DFT results

AuCu3-type lanthanum tristannide
functional: HISS
volume: 27 Å³/atom
experimental value: volume 27.34 Å³/atom (diffraction)

C-type thulium disilicate
functional: r²SCAN
mean Bader charge (Tm): 2.27 e
mean Bader charge (Si): 3.33 e
mean Bader charge (O): -1.60 e

tetragonal Mg$_3$SrSiN$_4$ [I4$_1$/a, tetragonal], O$_\text{N}$ defect, Wyckoff site 16f, x = 0.09, y = 0.09, z = 0.95, optimal growth conditions for forming this defect
functional: r2SCAN with HSE06 band edges
formation energy with Fermi level at valence band top (charge +1): -1.62 eV

triclinic KC$_3$O$_5$N$_4$H [P-1, triclinic]
functional: r²SCAN
rms displacement along one axis at 298 K (K): 0.169 Å
rms displacement along one axis at 298 K (C): 0.168 Å
rms displacement along one axis at 298 K (O): 0.192 Å
rms displacement along one axis at 298 K (N): 0.176 Å
rms displacement along one axis at 298 K (H): 0.268 Å

trigonal Pt$_2$ZrS$_2$Se$_4$ [P3m1, trigonal], +1.5% shear, axes [11-20] and [1-100]
functional: r2SCAN+D3(BJ)
lowest optical phonon at the zone centre (negative if imaginary): 24.75 cm⁻¹

baddeleyite-type titanium dioxide [P2$_1$/c, monoclinic], (001) plane strained biaxially by +3%, remaining dimensions unchanged
functional: GGA-PBEsol
remark: without LO-TO splitting
highest zone-center phonon: 741 cm-1
experimental value: unstrained TiO2 (rutile, P42/mnm): highest zone-centre phonon 826 cm⁻¹ (B2g, highest Raman-active mode)

orthorhombic GaCmO$_3$ [Pnma, orthorhombic]
functional: r²SCAN
electrons per atom (filled shells, Ga 4s): 0.5
band centre from the valence band top (filled shells, Ga 4s): -6.39 eV
electrons per atom (filled shells, Ga 4p): 0.7
band centre from the valence band top (filled shells, Ga 4p): -4.14 eV
electrons per atom (filled shells, Cm 6d): 1.1
band centre from the valence band top (filled shells, Cm 6d): -3.10 eV

orthorhombic IrY$_3$C$_4$ [Immm, orthorhombic]
functional: r²SCAN
resistivity times mean free path along worst axis: 47.3 ×10⁻¹⁶ Ω m²

tetragonal Cu$_2$BaO$_2$ [I4$_1$/amd, tetragonal]
functional: r2SCAN+rVV10
density: 6.08 g/cm³
energy above competing phases: 7 meV/atom
cohesive energy: 4.76 eV/atom

tetragonal Ga$_5$IrTi [P4/mmm, tetragonal]
functional: r²SCAN
calculated band gap: 0.0 eV

orthorhombic CoTaSi [Pnma, orthorhombic]
functional: LDA
remark: doubtful: it includes the strain energy of another functional's geometry
formation energy: -0.8 eV/atom

trigonal ZnY$_6$Ge$_2$S$_{14}$ [P3, trigonal]
functional: r²SCAN
shear modulus: 29.3 GPa
Young's modulus: 76.2 GPa
Poisson ratio: 0.30
density: 4.07 g/cm³
hydrostatic bulk modulus: 61.2 GPa
universal anisotropy index: 1.8